- Th2Co17 (space group R-3m): DFT (r2SCAN) volume per atom 13 Å³ per atom
- Cu3Ga7S12 (space group P-4): DD-r2SCANH with spin-orbit coupling computed E_gap 2.4 eV
- cubic ammonia: DFT (r2SCAN) theoretical density 0.90 g cm⁻³, energy above the convex hull of competing phases -318 meV/atom, E_coh per atom 3.29 eV per atom; vs lab value: density 0.81 g/cm³ (solid, 195 K)
- zinc sulfate (space group No. 20): hybrid DFT (HSE06) volume per atom 15 Å³ per atom; vs lab value: ZnSO4 (Pnma): volume 11.55 Å³/atom (diffraction)
- Mg2TeBr2 (space group No. 166): vdW-DF-cx layer exfoliation energy 13.7 meV/Å²
- AlBaBO4 (space group No. 8): DFT (r2SCAN) computed smallest direct band-gap energy Eg,dir 4.97 eV
- 3R-MoSSe (space group No. 160), atomically thin sheet, 1 layer: PBE+D3(BJ) cleavage energy Ecl 0.6 J m⁻²
- InGaN2 (space group R3m), +3.6% uniaxial strain along [0001]: DFT (PBEsol) minimum optical phonon frequency ω_min at the Γ point (imaginary modes negative) 104.4 1/cm
- Fe4TiLaSi4 (space group No. 12): SevenNet-0 (machine-learned potential) (remark: without LO-TO splitting) maximum zone-center phonon frequency (no LO-TO splitting) 448 1/cm
- TaZr2C2N (space group No. 164): DFT (PBEsol) DOS near EF (about ±0.2 eV) 0.278 states/eV per atom, isotropic shear modulus μ (Hill approximation) 191.0 GPa, aggregate Young's modulus Y (VRH) 467.1 GPa, second-order elastic constant C11 521.3 GPa, second-order elastic constant C12 138.8 GPa, second-order elastic constant C13 178.1 GPa
- CrMn2LiO4 (space group No. 74): r2SCAN+U theoretical density 4.98 g cm⁻³, energy above the convex hull of competing phases 80 meV/atom
- BiLuSe3 (space group No. 160): r2SCAN+rVV10 theoretical density 7.45 g cm⁻³, energy above the convex hull of competing phases 37 meV/atom, E_coh per atom 4.28 eV per atom
- LiSb5S8 (space group No. 2): r2SCAN+rVV10 minimum optical vibrational frequency 32 1/cm, maximum zone-center phonon frequency with LO-TO splitting 412 1/cm
- NiCaPI (space group No. 160), atomically thin sheet, 3 layers: DFT (LDA) (remark: doubtful) cleavage energy Ecl 0.2 J m⁻²
- beryllium (space group No. 194), +2.4% uniaxial strain along [0001], other dimensions held: DFT (PBEsol) (remark: doubtful) phonon-limited in-plane resistivity ρab at 300 K 3.486 μΩ·cm, electron-phonon coupling constant λ 0.161; vs lab value: unstrained Be (P63/mmc): resistivity 3.12 μΩ cm (in the basal plane, 298 K), electron–phonon coupling constant 0.24 (empirical value)
- Ni2C (space group No. 140): DFT (PBEsol) volume per atom 8 Å³ per atom
- BeGeF6 (space group No. 148): r2SCAN+U magnetic moment 0.0 Bohr magnetons per atom
- TiHfMg2O6 (space group No. 146): r2SCANh E_form -3.3 eV per atom
- rock-salt indium phosphide: DFT (r2SCAN) (remark: without LO-TO splitting) maximum zone-center phonon frequency (no LO-TO splitting) 158 1/cm; vs lab value: InP (zinc blende, F-43m): highest zone-centre phonon 305 cm⁻¹ (single crystal, 300 K, Raman scattering)
- MgGeN2 (space group R-3m): DFT (PBEsol) second-order elastic constant C33 432.5 GPa, second-order elastic constant C44 130.7 GPa, isotropic Poisson ratio (VRH) 0.193, aggregate compressional wave velocity VP 8.556 km/s, shear sound speed (polycrystalline) 5.275 km/s, θD^el 818.9 K
- TiCu4Te4 (space group No. 215): hybrid DFT (HSE06) computed E_gap 1.7 eV
- (110) zinc-blende indium bismuthide surface, 7.1 Å film: MACE-MPA-0 (machine-learned potential) surface energy γ 0.3 J m⁻²
- scandium iodide (space group No. 148): r2SCAN+rVV10 effective mass of electrons 2.88 m0
- ditantalum silicide (space group No. 140), +1% biaxial strain in the (110) plane: DFT (PBEsol) intrinsic resistivity at 300 K 38 μΩ·cm; vs lab value: unstrained Ta2Si (I4/mcm): resistivity 124 μΩ cm (293 K)
- SnYLi (space group No. 186): optB86b-vdW magnetic moment 0.0 Bohr magnetons per atom
- HgSr2F6 (space group No. 139): DFT (r2SCAN) E_form -3.4 eV per atom
- ordered Ge0.25Si0.75 (space group No. 156), -1.6% biaxial strain in the (0001) plane: GFN1-xTB (tight binding) (remark: doubtful) effective mass of electrons 0.35 m0
- CoNbP2 (space group No. 194), element: Co, at: M: PET-OMAD, harmonic (on a structure that the potential relaxed and DFT didn't) rms displacement of Co along one axis at 298 K from a machine-learned potential 0.067 Å
- UNiSbN (space group P4/nmm): r2SCAN+rVV10 volume per atom 17 Å³ per atom
- Cs2CrSnBr6 (space group P4/mmm): r2SCAN+rVV10 largest atomic magnetic moment 3.61 μB, μ_0M_s 0.14 T
- LiSrN (space group P42/mmc): hybrid DFT (HSE06) magnetic moment 0.0 Bohr magnetons per atom
- Mo2Te3S (space group Cm), sheet, 2 layers: rVV10 cleavage energy Ecl 0.5 J m⁻²